Crystal	Space group	System	Functional	Remark	Result	experiment
monoclinic BaCr2Nb2O11	C2	-	r2SCAN+U	-	bulk modulus B0 43 GPa	-
Cu3V1.5As0.5O8	P-1	random alloy	DFT-r2SCAN	-	atomic volume 12 Å3/atom	-
crystalline MoC/a-HfO2 interface, with 2 O/nm² at the interface	-	-	DFT-r2SCAN	a learned potential made the glass	metal work function after separation from the dielectric 5.117 eV; unrelaxed Wad 2.703 J m-2	-
La2YCu9	R-3m	-	DFT-r2SCAN	-	mean atoms-in-molecules (AIM) charge on La 1.11 e; mean atoms-in-molecules (AIM) charge on Y 1.72 e; mean atoms-in-molecules (AIM) charge on Cu -0.44 e	-
rhombohedral Sn3TeSe8	R-3m	Te_i defect, at the chemical potential limit most favorable to the defect	r2SCAN+rVV10 with HSE06 band edges	further charges may be stable	defect formation energy of the +4 charge state for EF at the valence band edge 1.31 eV; defect formation energy of the +3 charge state for EF at the valence band edge 1.23 eV	-
Na2ZnU2(C2O4)6·4H2O	P-1	-	r2SCAN+U	-	G 20.0 GPa; modulus of elasticity in tension 51.8 GPa; Poisson ratio (ν) 0.30; mass density 3.37 g/cm3; bulk modulus (K) 40.6 GPa; universal elastic anisotropy (AU) 1.7	-
orthorhombic Ta2Rh5Ge	Pbam	-	DFT-r2SCAN	-	magnitude of the Ge quadrupole coupling constant 32.2 MHz; frequency of the uppermost Ge NQR line 5.25 MHz	-
hexagonal WMoNi2P4	P-6m2	-	DFT-r2SCAN	-	density of states at the Fermi energy 0.25 per eV per atom	-
trigonal Li2Ta2SeTe3	P3m1	under 4 GPa pressure	r2SCAN0	-	calculated minimum direct energy gap 2.016 eV	-
SrAuGe	Pmmm	-	DFT-r2SCAN	-	electronic density of states N(EF) with SO coupling 0.43 per eV per atom	-
NiMoO4	I41md	-	r2SCAN+U	-	maximum on-site magnetic moment 1.68 μ_B; magnetic polarization J 0.36 T; energetic preference for ferromagnetism over the lowest-lying alternative ordering 1.3 meV per magnetic atom	NiMoO4 (C2/m): ordered moment = 1.45 μB (for Ni, 1.5 K, neutron powder diffraction)
tetragonal CsTlOsO4	I-4	-	r2SCAN+rVV10	-	conduction-band density-of-states effective mass 4.7 mₑ; 300 K effective density of conduction-band states NC 2.5e+20 per cm³; gap to the next-higher conduction band 0.44 eV; effective mass (holes) 26 mₑ; valence-band density-of-states effective mass 18 mₑ; VB effective density of states at 300 K 2e+21 per cm³	-
cubic Na3SbSe3	P2_13	temperature: 300 K	r2SCAN+rVV10	-	frequency below which phonons contribute 50% of κL 28 cm^-1; frequency below which phonons contribute 90% of κL 52 cm^-1	-
monoclinic Sc2VTe5	C2/m	-	r2SCAN+rVV10	the magnetic order is undecided	maximum on-site magnetic moment 2.26 μ_B; magnetic polarization J 0.11 T; spin polarization ratio at the Fermi energy (absolute value) 88 %; energetic preference for ferromagnetism over the lowest-lying alternative ordering 0.0 meV per magnetic atom	-
monoclinic SrAgGe2O6	C2/c	-	DFT-r2SCAN	-	Ge–O nearest-neighbor distance 1.73 Å; Ag–O nearest-neighbor distance 2.10 Å; Sr–O nearest-neighbor distance 2.42 Å	-
hexagonal YNi3Cu2	P6/mmm	-0.75% (0001) biaxial strain	r2SCAN+rVV10	-	atomic volume 13 Å3/atom	-
monoclinic ScGa7N8	Cm	holes	r2SCAN+SOC	-	absolute Seebeck coefficient S(T = 900 K) at doping level N = 1e+18 cm⁻³ 808 μV K⁻¹; absolute Seebeck coefficient S(T = 900 K) at doping level N = 1e+19 cm⁻³ 609 μV K⁻¹; absolute Seebeck coefficient S(T = 900 K) at doping level N = 1e+20 cm⁻³ 411 μV K⁻¹; absolute Seebeck coefficient S(T = 900 K) at doping level N = 1e+21 cm⁻³ 218 μV K⁻¹	-
rhombohedral Zr2Co3Al	R-3m	-	AM05	-	calculated band-gap energy 0.0 eV	-
tetragonal Y2Rh4Zn2B	I4/mmm	-	DFT-r2SCAN	-	CIELAB lightness L* 77; a* value 0.00; CIE b* -1; C*ab 1	-
triclinic C17H13N3O	P-1	-	r2SCAN+rVV10	-	valence-band separation Ev1 − Ev2 0.00 eV	-
Ga13Ge37Te12.5S37.5 glass (at.%)	-	-	a learned potential	-	ρ 4.108 g/cm3; total atomic number density 38.711 atoms/nm³; mean coordination number (MCN) 3.133	-
triclinic C13H20O3	P-1	-	r2SCAN+rVV10	-	average volume of carbon atoms by Bader partitioning 7.6 Å^3; average volume of hydrogen atoms by Bader partitioning 6.2 Å^3; average volume of oxygen atoms by Bader partitioning 17.1 Å^3	-
(Al2O3)0.449(SiO2)0.42(HfO2)0.13 glass	-	-	r2SCAN with HSE06's shift	a learned potential made the glass	calculated Eg (Tauc) 6.036 eV; refractive index (633 nm) 1.647	-
tetragonal LuPd2Ag	P4/mmm	-	DFT-PBEsol	-	lowest optical phonon frequency at Γ (imaginary shown as negative) 109.6 cm^-1	-